Computed values

With DFT (r2SCAN), we obtain for NaLi2Sb [Fm-3m] (remark: without LO-TO splitting) a highest-frequency Γ mode without LO–TO splitting of 300 cm-1.

Calculations on AlN (aluminum nitride) (+4.5% biaxial strain parallel to (0001)) with DFT-PBE yield a reciprocal of the direction-averaged inverse hole effective mass of 0.612 m_e, an elastic strain energy of 53.34 meV/atom and an average in-plane stress (tensile positive) of 16.57 GPa.

With DFT-PBE, we obtain for KMnCrF₆ [F4̄3m, No. 216] a ΔH_f of -2.62 eV atom⁻¹.

Calculations on Sn₆C₅ [C2/m, No. 12] with PET-OMat-S (machine-learned potential) yield an average volume per atom of 15.5 Å³/atom.

Calculations on Cs3PoBr [P3m1] with hybrid DFT (HSE06) yield a calculated direct band gap of 2.29 eV.

Calculations on Ce2SbON [I-4m2] with DFT (r2SCAN) yield an average volume per atom of 20.1 Å³/atom.

With DFT (r2SCAN), we obtain for Sc₂TaN₃ [P6₃/mmc, No. 194] an average volume per atom of 10.9 Å³/atom.

Calculations on Cs2AgBSe4 [Pc] with r²SCAN+rVV10 yield a volumetric mass density of 4.35 g/cm3 and a cohesive energy of the solid of 3.44 eV atom⁻¹.

Calculations on NaLiPtGa [F4̄3m, No. 216] with r²SCAN+rVV10 yield a net magnetic moment μ of 0.00 μB per atom.

With DFT-PBEsol, we obtain for Hf2MoTiN4 [I4/mmm] an elastic constant C33 of 669.9 GPa, an elastic constant C44 of 107.7 GPa, a Poisson's ratio (Hill) of 0.281, a polycrystalline longitudinal sound velocity of 6.796 km/s, a transverse acoustic velocity v_T in polycrystalline form of 3.751 km/s and a Debye temperature from elastic wave velocities of 567.3 K.

Calculations on Zn substituting for Ga (site 1 of 2) in GaAlN2 [Cm] (1 in 8) with DFT-PBE (remark: doubtful) yield a ΔE_sub of 2.49 eV.

With DFT (r2SCAN), we obtain for TbAl₂ (terbium dialuminide) [P6/mmm, No. 191] a ΔH_f of -0.56 eV atom⁻¹.

Calculations on NaInO₂ (sodium indate) [R3̄m, No. 166] with hybrid DFT (HSE06) yield a net magnetic moment μ of 0.00 μB per atom.

With DFT (r2SCAN), we obtain for C14 HfOs₂ a modulus of rigidity of 97.5 GPa and a modulus of elasticity of 263 GPa.

With DFT (r2SCAN), we obtain for CsNbF6 [R-3] an average volume per atom of 18.1 Å³/atom. In the lab, it shows a volume of 18.22 Å³/atom (diffraction).

Calculations on SrOs₂O₆ [P3̄1m, No. 162] with hybrid DFT (HSE06) yield an average volume per atom of 14.0 Å³/atom.